DFT results

| Compound | Space group | System | Functional | Remark | Electron band mass [m₀] | expt. |
|---|---|---|---|---|---|---|
| Sr2YTaO6 | Amm2 | - | GGA-PBE | doubtful | 2.93 | - |
| HfGeN2 | No. 160 | - | GGA-PBEsol | - | 0.54 | - |
| cadmium selenogallate | No. 82 | keeping the CdGa2S4 lattice | GGA-PBEsol | - | 0.14 | unstrained CdGa2Se4 (I-4): electron mass 0.14 m_e (single crystal, 13 K, analysis of measured exciton spectra) |
| CuAu-ordered GaAlAs2 | P-4m2 | - | GGA-PBEsol | doubtful | 0.08 | - |
| ordered AlP0.5As0.5 | No. 115 | (001)-plane biaxial strain: -1% | r2SCAN meta-GGA | - | 0.30 | - |
| barium dihydride | No. 62 | - | r2SCAN+rVV10 | - | 0.64 | - |
| corundum-type diindium trioxide | No. 167 | (0001)-plane biaxial strain: -1.5% | GGA-PBEsol | - | 0.16 | unstrained In2O3 (Ia-3): electron mass 0.3 m_e (crystalline) |
| NaN3 | R-3m | at 2.5 GPa | mBJ | - | 1.76 | - |